Calculated properties

Formula; Symmetry; Functional; Remark; Result; experimental value
monoclinic copper hydroxyfluoride; P21/c; PBE0; -; "largest atomic moment 0.79 μB; magnetisation 0.29 T; lead of parallel spins over the best other order 2 meV per magnetic atom"; -
AlB2-type gadolinium diboride; -; r2SCAN; -; "largest atomic moment 7.09 μB; magnetisation 2.31 T; size of the spin polarisation at Fermi level 37 %; lead of parallel spins over the best other order 17 meV per magnetic atom"; -
tetragonal Fe2La3Si2P; I4/mmm; r2SCAN; -; "largest atomic moment 2.47 μB; magnetisation 0.00 T; size of the spin polarisation at Fermi level 0.0 %; lead of parallel spins over the best other order -137 meV per magnetic atom"; -
rhombohedral sodium copper titanium telluride (NaCu2Ti2Te4); R3m; r2SCAN; -; "largest atomic moment 1.31 μB; magnetisation 0.16 T; size of the spin polarisation at Fermi level 100 %; lead of parallel spins over the best other order 2 meV per magnetic atom"; -
tetragonal praseodymium iron oxide (PrFeO3); I4/mmm; r2SCAN; 4f moments left out; "largest atomic moment 3.78 μB; magnetisation 0.00 T; lead of parallel spins over the best other order -332 meV per magnetic atom"; PrFeO3 (orthoferrite (perovskite), Pnma): saturation magnetisation = 0.00716 T (298 K, weak net moment of canted antiferromagnet)
RaNiIO6; P312; r2SCAN; the magnetic order is undecided; "largest atomic moment 0.87 μB; magnetisation 0.09 T; lead of parallel spins over the best other order 0.0 meV per magnetic atom"; -
rhombohedral manganese molybdenum chloride (MnMoCl6); R-3; r2SCAN+U+rVV10; -; "largest atomic moment 4.46 μB; magnetisation 0.19 T; lead of parallel spins over the best other order -30 meV per magnetic atom"; -
orthorhombic Nb-V-Zn-Al compound Nb2V4ZnAl; Pmmm; r2SCAN; -; "largest atomic moment 1.47 μB; magnetisation 0.00 T; size of the spin polarisation at Fermi level 0.0 %; lead of parallel spins over the best other order -54 meV per magnetic atom"; -
monoclinic sodium manganese dioxide; Cm; r2SCAN+U; -; "largest atomic moment 3.32 μB; magnetisation 0.00 T; lead of parallel spins over the best other order -50 meV per magnetic atom"; NaMnO2 (C2/m): ordered moment = 2.92 μB (for Mn)
orthorhombic Cr2S2IBr; Pmm2; r2SCAN+rVV10; the magnetic order is undecided; "largest atomic moment 2.81 μB; magnetisation 0.49 T; lead of parallel spins over the best other order 0.0 meV per magnetic atom"; -
GdPt; Pnma; PBE; -; "largest atomic moment 6.96 μB; magnetisation 0.00 T; size of the spin polarisation at Fermi level 0.0 %; lead of parallel spins over the best other order -1 meV per magnetic atom"; net moment = 3.35 μB/atom (at 4.2 K, from the spontaneous magnetisation)
cubic calcium thorium technetium hydride (CaThTcH6); F-43m; r2SCAN; the magnetic order is undecided; "largest atomic moment 0.08 μB; magnetisation 0.05 T; size of the spin polarisation at Fermi level 8 %; lead of parallel spins over the best other order 1 meV per magnetic atom"; -
tetragonal zinc ruthenium oxide (ZnRu2O6); P42/mnm; r2SCAN; -; "largest atomic moment 1.25 μB; magnetisation 0.00 T; lead of parallel spins over the best other order -167.1 meV per magnetic atom"; -
tetragonal Gd-Yb-Mg compound Gd2YbMg2; I4/mmm; PBE; -; "largest atomic moment 7.18 μB; magnetisation 0.00 T; size of the spin polarisation at Fermi level 0.0 %; lead of parallel spins over the best other order -19.1 meV per magnetic atom"; -
Tm4AuN3; P63/mmc; r2SCAN; 4f moments left out; "largest atomic moment 0.09 μB; magnetisation 0.09 T; size of the spin polarisation at Fermi level 15 %"; -
norsethite-type barium manganese carbonate; R-3m; r2SCAN+U; -; "largest atomic moment 4.26 μB; magnetisation 0.00 T; lead of parallel spins over the best other order -11 meV per magnetic atom"; -